DFT results

Pb2Zn2SeTe3 in P-4m2 (at 6 GPa) was studied in GGA-PBEsol, where its mean atomic volume equals 28.9 Å3/atom.
tetragonal Au2V3 in I4/mmm, tetragonal was studied in HSE12, where its mean atomic volume equals 14.6 Å3/atom.
Within MACE-MPA-0 (machine-learned potential), trigonal Al2C4Ti3W3 in P3m1, trigonal (-0.8% strain applied along the [0001] axis) is found to have a mean atomic volume of 12.2 Å3/atom.
Within SCAN, trigonal Mg2SeTe in P3m1, trigonal (under an applied pressure of 6 GPa) is found to have a mean atomic volume of 26.5 Å3/atom.
triclinic OsTe4W2 in P-1, triclinic was studied in r²SCAN, where its mean atomic volume equals 26.0 Å3/atom.
Within GGA-PBEsol, rhombohedral AlGa3InSb5 in R3m, rhombohedral ((0001)-plane biaxial strain: -2%) is found to have a mean atomic volume of 29.0 Å3/atom.
Within optB88-vdW, tetragonal Ag2Ti in P4/nmm, tetragonal is found to have a mean atomic volume of 17.4 Å3/atom.
Within r²SCAN, orthorhombic Co3V2 in Cmcm, orthorhombic is found to have a mean atomic volume of 11.2 Å3/atom.
orthorhombic BCo9 in Cmcm, orthorhombic was studied in r²SCAN, where its mean atomic volume equals 10.4 Å3/atom.
Ba2SrPb2Sn4 in Cmmm was studied in r²SCAN+rVV10, where its mean atomic volume equals 31.6 Å3/atom.
tetragonal In2MgS4 in P-42m, tetragonal was studied in MS2, where its mean atomic volume equals 25.2 Å3/atom. In experiments on In2MgS4 (Fd-3m), the volume is 21.80 Å³/atom (diffraction).
Within r²SCAN, BaSnSb2S6 in P21/c is found to have a mean atomic volume of 26.3 Å3/atom.
orthorhombic Mg3SSe2 in Immm, orthorhombic was studied in r²SCAN-L, where its mean atomic volume equals 19.2 Å3/atom.
Within MACE-MPA-0 (machine-learned potential), tetragonal Cl2Rb in I4/mmm, tetragonal is found to have a mean atomic volume of 38.3 Å3/atom.
monoclinic Li3NbO4 in C2/m, monoclinic was studied in MACE-MPA-0 (machine-learned potential), where its mean atomic volume equals 9.8 Å3/atom. When it is measured, the volume is 9.48 Å³/atom (300 K, diffraction).
Within r²SCAN, thortveitite (O7Sc2Si2) in C2/m, monoclinic (under an applied pressure of 10 GPa) is found to have a mean atomic volume of 11.0 Å3/atom. Experiment gives O7Sc2Si2 (C2/m) at ambient pressure a volume of 11.47 Å³/atom (diffraction).
monoclinic Mg4MnN6Ta in Cm, monoclinic was studied in r²SCAN, where its mean atomic volume equals 12.5 Å3/atom.
Within GGA-PBEsol, orthorhombic C4MoSi3 in Fmm2, orthorhombic (Aem2 ordering) is found to have a mean atomic volume of 11.1 Å3/atom.
Within r²SCAN+rVV10, hexagonal Se2Sn3Te4 in P-6m2, hexagonal is found to have a mean atomic volume of 30.1 Å3/atom.
Within GGA-PBEsol, Ta3B2 in P4/mbm is found to have a mean atomic volume of 12.4 Å3/atom.
cubic GeIr2Zn in Fm-3m, cubic was studied in r²SCAN, where its mean atomic volume equals 13.8 Å3/atom.
RhIr2Pt6 in Fmmm was studied in r²SCAN, where its mean atomic volume equals 14.9 Å3/atom.
CsHgPuS3 in Cmcm was studied in r²SCAN+rVV10, where its mean atomic volume equals 28.9 Å3/atom.
Within HSE, tetragonal NbRh in P4/mmm, tetragonal ((100)-plane biaxial strain: +0.8%) is found to have a mean atomic volume of 15.6 Å3/atom. When unstrained NbRh (P4/mmm) is measured, the volume is 15.38 Å³/atom (diffraction).
Within r²SCAN+rVV10, Bi2Sb2TeSe5S2 in Cm is found to have a mean atomic volume of 27.9 Å3/atom.
tetragonal Fe4Ni5P4 in I4/m, tetragonal was studied in r²SCAN, where its mean atomic volume equals 12.5 Å3/atom.
Within LDA, Ba3SSe2 in Immm is found to have a mean atomic volume of 33.1 Å3/atom.
orthorhombic B3GaN3P in Imm2, orthorhombic was studied in rev-vdW-DF2, where its mean atomic volume equals 15.2 Å3/atom.
Within r²SCAN, Bi4Sc2In6Ga4O21 in Cm is found to have a mean atomic volume of 14.0 Å3/atom.
Within GGA-PBEsol, cubic GaNbPt in F-43m, cubic (+2% strain applied along the [001] axis) is found to have a mean atomic volume of 18.0 Å3/atom.
Within r²SCAN, tetragonal AsBiPd5 in P4/mmm, tetragonal is found to have a mean atomic volume of 17.1 Å3/atom.
Within r²SCAN+rVV10, Sr3Y4S8 in C2/m is found to have a mean atomic volume of 24.8 Å3/atom.